According to HSE06 with spin–orbit coupling, holes in orthorhombic Al₂Ca₃Ge₂ (space group Immm, no. 71) has a 900 K Seebeck coefficient when doped to 1e+18 carriers per cubic centimeter of -3 μV K⁻¹, a 900 K Seebeck coefficient when doped to 1e+19 carriers per cubic centimeter of -3 μV K⁻¹ and a 900 K Seebeck coefficient when doped to 1e+21 carriers per cubic centimeter of -7 μV K⁻¹.

At the r2SCAN level, monoclinic Zn₃CaSi₂ (space group C2/m, no. 12) shows a number of 3d electrons per zinc atom in filled states of 10, an occupied Zn 3d band centre relative to E_F of -8.17 eV, a number of 3p electrons per silicon atom in filled states of 4.0 and an occupied Si 3p band centre relative to E_F of -3.62 eV.

According to r2SCAN, the neutral N vacancy (V_N) in trigonal Mo₇ZrN₈ (space group P3m1, no. 156) (N-rich) has a formation energy of 2.2 eV.

According to r2SCAN, tetragonal calcium zirconium oxide (space group P4/mbm, no. 127) (remark: has imaginary modes) has a softest phonon mode frequency (negative if unstable) of -187 cm⁻¹, a highest lattice vibrational frequency of 829 cm⁻¹ and a highest Γ-point LO phonon wavenumber of 805 cm⁻¹.

At the HSE06 level, a (100)-oriented monoclinic SnZn₂Au₈ surface (space group C2/m, no. 12) (7.1 Å film) (remark: doubtful) shows a work function of 4.9 eV.

At the r2SCAN, quasi-harmonic to first order level, cubic Al₆Ga₆MgSm₄ (space group Im3̄m, no. 229) shows a direction-averaged linear expansion coefficient α_L(300 K) computed with the r2SCAN functional of 15.2 ppm/K, a r2SCAN average linear TEC in the range 300–1000 K of 16.0 ppm/K, an average Grüneisen parameter at room temperature (r2SCAN) of 1.67 and a thermal pressure coefficient αK_T at room temperature calculated with r²SCAN of 3.28 MPa/K.

According to r2SCAN, monoclinic Ga₆In₅ (space group C2/m, no. 12) has a volume per atom of 22 A^3/atom.

At the r2SCAN+U+rVV10 level, monoclinic RhCo₂Cl₈ (space group C2/m, no. 12) shows a Co-3d N(E_F) per eV per Co atom of 0.14, a Rh-4d N(E_F) per eV per Rh atom of 0.51 and a Cl-3p N(E_F) per eV per Cl atom of 0.16.

At the r2SCAN+U level, Ni2SiO4 (space group Fd-3m) (at 600 K) shows a median mean free path Λ of thermal energy carriers of 48 nm, a median v_g of heat-carrying phonons of 4.2 km/s and a median lifetime of heat-carrying phonons of 10 ps.

According to r2SCAN, the (102) surface of Nb3Al (space group P4/mmm) has a work function of 4.5 eV.

According to HSE06, the As vacancy (V_As) in tetragonal NbO₅As (space group P4/n, no. 85) has a (0/-1) defect level above the top of the valence band of 2.81 eV, a (0/-1) defect level below the bottom of the conduction band of 2.03 eV, a (-1/-2) defect level above the top of the valence band of 2.88 eV, a (-1/-2) defect level below the bottom of the conduction band of 1.95 eV, a (-2/-3) defect level above the top of the valence band of 2.93 eV and a (-2/-3) defect level below the bottom of the conduction band of 1.90 eV.

At the GFN1-xTB (tight binding) level, γ-Ti3O5 (space group C2/c) (+1.5% shear strain between [010] and [100]) (remark: doubtful: the average over energy may be far from the value at the Fermi level itself, and can even change the other way) shows a density of states within about 0.4 eV of the Fermi energy of 1.382 states/eV per atom.

According to r2SCAN shifted to the HSE06 gap with spin–orbit coupling, monoclinic Cd₂PbRb₂Se₄ (space group C2/m, no. 12) has a calculated energy difference ΔE (absorption onset minus band gap) of 0.34 eV, an E_onset (direct absorption, α = 10/μm) of 2.73 eV, a direct optical absorption coefficient α at λ = 589 nm of 0.00 per μm and a limiting efficiency of a 0.5-micrometre-thick solar cell based on the direct absorption spectrum of 13.0 %.

At the r2SCAN level, orthorhombic NaCN₄H₃O (space group Pmma, no. 51) shows a calculated minimum vertical band gap of 5.229 eV.

According to r2SCAN, cubic GaRuMoLi (space group F4̄3m, no. 216) has a highest lattice vibrational frequency of 454 cm⁻¹, an average phonon frequency of 249 cm⁻¹, a θ_D (from mean phonon frequency) of 477 K, a maximum phonon gap of 162 cm⁻¹, a zero-point energy correction of 46.2 meV/atom and a c_v at 298 K of 0.318 J/g·K.

At the r2SCAN level, orthorhombic Zn₂BaO₃ (space group Immm, no. 71) (at 300 K) shows a third-order force as a percentage of the second-order force for classical thermal displacements of 21, a % of heat-carrying phonon scattering from 4ph processes of 8 and a tunnelling contribution as a percentage of thermal conductivity of 10.

At the r2SCAN+D4 level, orthorhombic Cd₂SrO₃ (space group Immm, no. 71) (remark: doubtful: it includes the strain energy of another functional's geometry) shows an E_form of -1.8 eV/atom.

At the r2SCAN level, Ra3Y4O9 (space group R32) shows an E(VB) − E(VB−1) of 0.03 eV.

At the BEEF-vdW level, triclinic InTlP₂Se₆ (space group P1̄, no. 2) shows an a of 6.661 angstrom, a cell parameter along the b axis of 8.095 angstrom, a lattice constant c of 12.496 angstrom, a unit cell angle ∠(b, c) of 101.86 °, a β of 93.71 ° and a γ of 110.70 °.

At the PBE+U level, pseudo-hollandite Cr₅TlSe₈ shows a Cr spin magnetic moment m_s of 3.20 μB.

According to r2SCAN, the neutral Cu vacancy (V_Cu) in tetragonal Au₃CuTi₄ (space group P4mm, no. 99) has a net magnetic moment of the vacancy supercell relative to the pristine supercell of 0.00 μB.

According to HSE06 with spin–orbit coupling, conduction electrons in trigonal Ca₃TeSe₂ (space group P3̄m1, no. 164) has a 300 K Seebeck coefficient when doped to 1e+18 carriers per cubic centimeter of -485 μV K⁻¹, a 300 K Seebeck coefficient when doped to 1e+19 carriers per cubic centimeter of -290 μV K⁻¹, a 300 K Seebeck coefficient when doped to 1e+20 carriers per cubic centimeter of -116 μV K⁻¹ and a 300 K Seebeck coefficient when doped to 1e+21 carriers per cubic centimeter of -31 μV K⁻¹.

According to r2SCAN, monoclinic GaZn₄Rh (space group C2/c, no. 15) has an E_form of -0.2 eV/atom.

At the HSE06 level, monoclinic FeMg₅O₆ (space group C2/m, no. 12) shows a calculated minimum direct energy gap of 3.68 eV.

According to r2SCAN, monoclinic Pt₂Pd₈Sb (space group C2/m, no. 12) has an average Bader volume per Pd atom of 14.9 Å³, an average Bader volume per Pt atom of 16.9 Å³ and an average Bader volume per Sb atom of 16.2 Å³.

According to r2SCAN, a (010)-oriented rhombohedral Zn₂Hg₂CdTe₅ surface (space group R3m, no. 160) (8.9 Å film) has a CBM depth below vacuum of 3.9 eV.

At the HSE06 level, cubic rubidium selenide shows a volume per atom of 44 A^3/atom. Experimentally, it has a volume of 42.97 Å³/atom (diffraction).

At the r2SCAN+rVV10 level, hexagonal AgTl₃I₅ (space group P6̄2c, no. 190) shows an E_form of -0.6 eV/atom.

According to r2SCAN, BeB9O13(OH)3 (space group P1) has a calculated electronic band gap of 8.0 eV.

According to r2SCAN, the (100) surface of Ru2TiGe (space group Fm-3m) (ending in half a plane of Ru over TiGe) has a surface energy per unit area of 2.9 J/m^2.

At the r2SCAN with HSE06 band edges level, Cu on Zr's site in ZrO2 (space group P42/nmc) (in the growth that favours it most) shows an E_f(q = +1, E_F = E_VBM) of 1.99 eV, an E_f(q = -1, E_F = E_VBM) of 4.93 eV, an E_f(q = -2, E_F = E_VBM) of 6.98 eV and an E_f(q = -3, E_F = E_VBM) of 10.73 eV.

According to optB86b-vdW, monoclinic diindium triselenide (space group Cm, no. 8) has an E_form of -0.5 eV/atom. Experiment gives In2Se3 (hexagonal) a formation enthalpy of -326.4 kJ/mol (298 K).